Calculated properties

ordered YSc₀.₅Ga₀.₅N₂ (Fmmm, no. 69) | LDA (remark: doubtful: it includes the strain energy of another functional's geometry) | energy of formation: -1.82 eV per atom
kesterite-type Cu₂ZnSnS₄ | BLYP | energy of formation: -0.49 eV per atom [experiment: formation enthalpy = -467.6 kJ/mol]
ReTe₂ (P6̄m2, no. 187) | vdW-DF-cx (remark: doubtful: it includes the strain energy of another functional's geometry) | energy of formation: 0.23 eV per atom
MnAgZnIn (P4mm, no. 99) | PBEsol (remark: doubtful: it relaxed to a cell whose proportions differ from the given one's by over 8%) | energy of formation: 0.08 eV per atom
NbMn (Pm3̄m, no. 221) | r2SCAN | energy of formation: 0.02 eV per atom
Mg₂Cd₄SeS₃Te₂ (P1, no. 1) | r2SCAN | energy of formation: -0.93 eV per atom
Ga₅NPAs₃ (P1, no. 1), P1 atomic arrangement with 45% mixed pairs | PET-OMat-S (machine-learned potential) | energy of formation: -0.27 eV per atom
Y₂Ni₃RhSi₄ (P4̄m2, no. 115) | r2SCAN | energy of formation: -0.94 eV per atom
ordered Cd₀.₂₅Zn₀.₇₅O (P4̄m2, no. 115) | TM | energy of formation: -1.30 eV per atom
Ba₂PdAu (P4/mmm, no. 123) | r2SCAN | energy of formation: -0.65 eV per atom
AgGaSnS4 (I-4) | r2SCANh | energy of formation: -0.57 eV per atom
SrGaTaO₅ (C2/c, no. 15) | MACE-MPA-0 (machine-learned potential) | energy of formation: -2.86 eV per atom
Fe₃Pt₂Ni (C2/m, no. 12) | MACE-MPA-0 (machine-learned potential) | energy of formation: -0.12 eV per atom
BaCaPtAs2 (Cmcm) | r2SCAN | energy of formation: -1.13 eV per atom
CaZrO3 (R3c) | MS1 (remark: doubtful: it includes the strain energy of another functional's geometry) | energy of formation: -3.45 eV per atom [experiment: CaZrO3 (Pnma): formation enthalpy = -1766.9 kJ/mol (298 K)]
CsTiTe₂ (P3̄m1, no. 164) | r2SCAN | energy of formation: -1.01 eV per atom